When 1L GaTe on a Td-MoTe<sub>2</sub> electrode is calculated with r2SCAN+rVV10 with HSE06 band edges (remark: this method failed a lab check: a barrier's change between two contacts, against spectra), the φ<sub>Bn</sub> is 1.25 eV and the φ<sub>Bp</sub> is 0.874 eV. When a sheet of Hf2Ti2Se7Te (Pm) (1 layer) is calculated with rVV10, the cleavage energy is 0.4 J m⁻². When orthorhombic V<sub>2</sub>Co<sub>3</sub>B<sub>2</sub> (#65) is calculated with r2SCAN, the density of states at the Fermi energy is 0.55 per eV per atom. Experimentally, CeAuSn (P63mc) has a volume of 24.89 Å³/atom (diffraction). We ran r2SCAN on hexagonal CeAuSn (#194) and found that its V/N is 26 Å^3/atom.